r²SCAN+U+rVV10 predicts that FeOBr (Pca21) has a maximum magnetic moment on an individual atom of 3.71 μ_B, a net magnetization of 0.00 T and a min(E_non-FM) − E_FM of -197 meV per magnetic atom. PBEsol gives cubic ZnIn2S4 (Fd-3m) a lowest zone-center optical phonon frequency (negative if imaginary) of 47.95 1/cm, a lattice thermal conductivity (κ_xx + κ_yy + κ_zz)/3 at room temperature of 6.277 W/mK and a mean phonon thermal conductivity κ_ph at room temperature, excluding phonon-isotope scattering of 6.304 W/mK. PBE predicts that HfSi2C3 (P63mc) (remark: doubtful) has an ε_s of 15.3. r2SCAN gives AcScO3 (R-3c) an enthalpy of formation of -3.82 eV per atom. r2SCAN gives rocksalt CdSe an enthalpy of formation of -0.66 eV per atom. In experiments on CdSe (α, P63mc), the formation enthalpy is -0.7452 eV/atom (298.15 K, second law evaluation, transpiration vapour pressure). PET-OMAD-S (machine-learned potential) predicts that IrCu (P-6m2) has an enthalpy of formation of 0.10 eV per atom. r2SCAN predicts that Ba3Sr2In5Bi (P-6m2) has a net magnetic moment μ of 0.00 μB per atom. HSE06, on the structure from HSEsol, of the electrons alone, at long wavelengths gives wurtzite MgTe (P63mc) an index of refraction calculated with HSE06 of 2.233 and an optical birefringence from the HSE06 hybrid functional of 0.022. r2SCAN gives rocksalt TaC (Fm-3m) a density of states within about 0.2 eV of the Fermi energy of 0.302 states/eV per atom, an average Fermi velocity of 10.01 10⁵ m/s, a directionally averaged bare plasma frequency of 8.434 eV and a product of resistivity and electron mean free path, averaged over directions of 7.007 10⁻¹⁶ Ω m². When it is measured, the plasma energy is 7.9 eV (fit to optical phase data). PET-MAD-S 1.6 (machine-learned potential) gives alpha-Li2O a lattice thermal conductivity (κ_xx + κ_yy + κ_zz)/3 at room temperature of 27.05 W/mK and a mean phonon thermal conductivity κ_ph at room temperature, excluding phonon-isotope scattering of 28.45 W/mK. r2SCAN gives antiperovskite Sr3PbO a theoretical VBM–CBM gap of 0.06 eV. HSE06 gives CaGaAlO4 (P1) a decomposition energy ΔE_d (compound minus competing phases) of 33 meV/atom. PBEsol predicts that ZrIrPt (Pnma) has a net magnetic moment μ of 0.00 μB per atom. r²SCAN+rVV10 gives CsY2AsS2 (P-3m1) a crystallographic density D_x of 4.55 g/cc, a decomposition energy ΔE_d (compound minus competing phases) of 8 meV/atom and an E_coh of 5.17 eV per atom. PBEsol predicts that SrZn2As2 (P-3m1) has a crystallographic density D_x of 5.596 g/cc, a nearest-neighbor distance averaged over all atoms of 2.640 Å, a unit-cell edge length a of 4.190 Å, a lattice constant c of 7.187 Å and an average Zn-site bond length (4 nearest neighbors) of 2.539 Å. When it is measured, a = 4.223, c = 7.268 Å (powder X-ray diffraction). PBE predicts that U3Rh3Sb4 (I-43d) has a maximum magnetic moment on an individual atom of 1.74 μ_B, a net magnetization of 0.07 T, an abs((N_↑ − N_↓)/(N_↑ + N_↓)) at E_F of 27 % and a min(E_non-FM) − E_FM of -19 meV per magnetic atom.